Calculated properties

Q: What does r²SCAN give for Au6Zr5Sc in Cm?
A: The atomic volume is 19.8 Å³/atom.

Task: estimate the GGA-PBEsol result for SnPb4Se3Te2 in I4mm (+1% biaxial strain in the (001) plane).
Answer: atomic volume 30.7 Å³/atom

Q: What does LDA give for W2Nb4Si3Ge in Amm2?
A: The atomic volume is 15.2 Å³/atom.

Q: What does GGA-PBEsol give for ZnRh2Si2 in P4/mbm?
A: The atomic volume is 13.5 Å³/atom.

Q: What does r2SCAN+rVV10 give for In2FeSe3S in R3m?
A: The atomic volume is 25.4 Å³/atom.

Q: What does HSE12s+SOC give for TlRbS in R3m?
A: The atomic volume is 34.3 Å³/atom.

Task: estimate the r²SCAN result for YLa2Si6N11 in P4bm.
Answer: atomic volume 12.3 Å³/atom

Task: estimate the HSE result for Mg2Pd3Sn in P-3m1.
Answer: atomic volume 16.5 Å³/atom

Q: What does PET-MAD-S 1.6 (machine-learned potential) give for TlHF2 in I4/mcm?
A: The atomic volume is 15.2 Å³/atom.

Q: What does PET-OMAD-S (machine-learned potential) give for Hg2STe in I-42d?
A: The atomic volume is 29.6 Å³/atom.

Task: estimate the HSE result for Zn3HgSe4 in I-42m.
Answer: atomic volume 24.5 Å³/atom

Task: estimate the GGA-PBEsol result for ω-niobium.
Answer: atomic volume 17.8 Å³/atom
Measurements on Nb (Im-3m) find a volume of 17.98 Å³/atom (diffraction).

Q: What does optB86b-vdW give for PdNb2 in I4/mcm?
A: The atomic volume is 17.3 Å³/atom.

Q: What does GGA-PBE give for MoCeO4Cl in Pc?
A: The atomic volume is 16.0 Å³/atom.
In experiments on MoCeO4Cl (Pc), the volume is 15.71 Å³/atom (297 K, diffraction).

Task: estimate the r²SCAN result for Rh2VNb in P4/mmm.
Answer: atomic volume 14.7 Å³/atom

Task: estimate the r²SCAN result for Al4Ga3Ca2Ge in P-4m2.
Answer: atomic volume 20.3 Å³/atom

Q: What does r²SCAN give for SnAg in Cmcm?
A: The atomic volume is 22.1 Å³/atom.

Q: What does r²SCAN give for Al9NiCa in P6_3/mmc?
A: The atomic volume is 17.6 Å³/atom.
In the lab, it shows a volume of 18.07 Å³/atom (diffraction).

Task: estimate the r2SCAN+rVV10 result for BaSrTa2O4N2 in Cmc21.
Answer: atomic volume 14.0 Å³/atom

Task: estimate the HSE result for KTaO3 in Pm-3m.
Answer: atomic volume 12.7 Å³/atom
Experimentally, it has a volume of 12.69 Å³/atom (298 K, diffraction).

Q: What does r2SCAN+D3(BJ) give for WZrSe4 in Cm?
A: The atomic volume is 22.5 Å³/atom.

Q: What does r²SCAN give for Au2Cu3Pt in Cmmm?
A: The atomic volume is 14.1 Å³/atom.

Task: estimate the GGA-PBEsol result for Cd2Hg2ZnSe5 in Cm (+0.75% biaxial strain in the (001) plane).
Answer: atomic volume 27.3 Å³/atom

Task: estimate the GGA-PBEsol result for IrLa6O12 in R-3 (+0.8% uniaxial strain along [0001]).
Answer: atomic volume 15.7 Å³/atom